Al in Fd-3m was studied in r2SCAN meta-GGA, where its formation enthalpy equals 0.81 eV/atom.
Within r²SCAN+rVV10, C14H13BN6ORuS in P-1 is found to have a formation enthalpy of -0.06 eV/atom.
LaYAl2 in Fm-3m was studied in RPA@r²SCAN (remark: doubtful: it includes the strain energy of another functional's geometry), where its formation enthalpy equals -0.43 eV/atom.
Within r²SCAN+rVV10, NbW3S3Se5 in P3m1 (remark: doubtful: it includes the strain energy of another functional's geometry) is found to have a formation enthalpy of -0.80 eV/atom.
Within SCAN, PtAl2 in I4/mmm is found to have a formation enthalpy of -0.93 eV/atom. Experimentally, PtAl2 (Fm-3m) has a formation enthalpy of -252 kJ/mol (quoted from the de Boer and Pretorius compilations).
Within r2SCAN meta-GGA, a statistically disordered mixed crystal of IrAl2.25Mg0.75 in P6_3/mmc is found to have a formation enthalpy of -0.70 eV/atom.
Within r2SCAN meta-GGA, ScZrTe2 in P-3m1 is found to have a formation enthalpy of -1.10 eV/atom.
Within r2SCAN meta-GGA, RhCo4 in R-3m is found to have a formation enthalpy of 0.03 eV/atom.
Within r2SCAN meta-GGA, Na3Sc2TiS6 in C2/m is found to have a formation enthalpy of -1.86 eV/atom.
Na3Np2PuSe6 in C2/m was studied in r²SCAN+rVV10, where its formation enthalpy equals -1.75 eV/atom.
Within SCAN, Mg2CdZnTe4 in P-4m2 (remark: doubtful: it includes the strain energy of another functional's geometry) is found to have a formation enthalpy of -0.72 eV/atom.
InGaAl4N2As4 in C2/m was studied in HSE06 hybrid DFT (remark: doubtful: it includes the strain energy of another functional's geometry), where its formation enthalpy equals -0.17 eV/atom.
Within r2SCAN meta-GGA, Co2Ni2Pt5 in C2/m is found to have a formation enthalpy of -0.10 eV/atom.
RuCu4Al5 in P4/m was studied in DFT-LDA, where its formation enthalpy equals -0.36 eV/atom.
Tl2SrTiS4 in Pmn2_1 was studied in r²SCAN+rVV10, where its formation enthalpy equals -1.29 eV/atom.
Within r2SCAN meta-GGA, NaGaSiS4 in Cmcm is found to have a formation enthalpy of -0.96 eV/atom.
Zr3RhIr2Ga3 in P-62m was studied in r2SCAN meta-GGA, where its formation enthalpy equals -0.94 eV/atom.
A 2D sheet of Sn3S4Se2 in C2/m (1L) was studied in PET-MAD-S 1.6+D3(BJ) (machine-learned potential), where its formation enthalpy equals -0.47 eV/atom.
Within AM05, Ba2MgBi2 in Cmc2_1 (remark: doubtful: it includes the strain energy of another functional's geometry) is found to have a formation enthalpy of -0.81 eV/atom.
LaZnGe2 in P2_1/m was studied in SOGGA (remark: doubtful: it includes the strain energy of another functional's geometry), where its formation enthalpy equals -0.61 eV/atom.
La2BeSiO6 in Fm-3m was studied in r2SCAN meta-GGA, where its formation enthalpy equals -3.28 eV/atom.
Within SCAN, alpha-pentatantalum trisilicide in I4/mcm is found to have a formation enthalpy of -0.59 eV/atom. Experiment gives Ta5Si3 (I4/mcm) a formation enthalpy of -76 kcal/mol (298 K).
Np2SnCl8 in C2/m was studied in r²SCAN+rVV10, where its formation enthalpy equals -2.11 eV/atom.
BaSr3Au4 in Im-3m was studied in r2SCAN meta-GGA, where its formation enthalpy equals -0.76 eV/atom.
SrYAuS3 in Cmcm was studied in MACE-MPA-0 (machine-learned potential), where its formation enthalpy equals -1.57 eV/atom.
Zn2WMoN4 in P-6m2 was studied in r2SCAN meta-GGA, where its formation enthalpy equals -0.41 eV/atom.
Hf3TiPd12 in P-3m1 was studied in r²SCAN+D3(BJ)-ATM, where its formation enthalpy equals -0.83 eV/atom.
Within r2SCAN meta-GGA, HgSc2S4 in Fd-3m is found to have a formation enthalpy of -1.65 eV/atom.
Fr2NaGaF6 in Fm-3m was studied in DFT (PBEsol), where its formation enthalpy equals -2.78 eV/atom.
alpha-cobaltous iodide was studied in MS2, where its formation enthalpy equals -0.21 eV/atom. As measured, it has a formation enthalpy of -21 kcal/mol (CdI2 type, 298 K).
Within r2SCAN meta-GGA, Ag4InAl2 in P3m1 is found to have a formation enthalpy of 0.01 eV/atom.
NaBi2RhO6 in R3 was studied in r2SCAN meta-GGA, where its formation enthalpy equals -1.22 eV/atom.